First-principles data

MoFe₆Al in P4/mmm was studied in r²SCAN, where its net magnetization equals 1.73 μB per atom.

Within r²SCAN, Zr2CCl2 in P-3m1 is found to have a calculated bandgap of 0.00 eV.

Within r²SCAN, BaSrTh₂O₆ in R32 is found to have a ΔEf of -3.60 eV/atom.

CrCu₂ in Fd3̄m was studied in GGA-PBE, where its maximum local magnetic moment equals 3.42 Bohr magnetons, its net magnetization equals 0.00 T, its absolute value of the spin polarization at EF equals 0.0 % and its E(lowest non-FM order) − E(FM) equals -304 meV per magnetic atom.

TiTaNbC₃ in I4mm was studied in GGA-PBEsol, where its density of electronic states g(E) within roughly 0.2 eV on either side of the Fermi level equals 0.326 states/eV per atom, its GH equals 219.7 GPa, its Hill Young's modulus EH equals 533.7 GPa, its elastic modulus C11 equals 599.0 GPa, its elastic modulus C12 equals 219.2 GPa and its elastic modulus C13 equals 120.1 GPa.

LaH₃ in Fm3̄m was studied in GGA-PBEsol, where its lowest optical-branch frequency at the BZ center (negative for an imaginary mode) equals 352.8 1/cm.

Within GGA-PBEsol, Ni₃In in Pm3̄m is found to have a ΔEf of -0.07 eV/atom. Experiment gives Ni3In (P63/mmc) a formation enthalpy of -47.1 kJ/mol (at 298 K).

Within the Bethe-Salpeter equation (on r2SCAN's bands), NH₄SiH₂Cl in P1̄ is found to have a lowest singlet exciton binding energy from the Bethe–Salpeter equation of 1.064 eV, a splitting between the lowest singlet and the lowest bright exciton of 0.000 meV, an offset above S1 of the lowest singlet exciton that is not optically dark of 0.000 meV, a first bright exciton's total oscillator strength of 4.24 per nm³, an oscillator strength of the first bright exciton along its strongest polarization direction of 12.7 per nm³ and an exciton singlet–triplet splitting of 296.0 meV.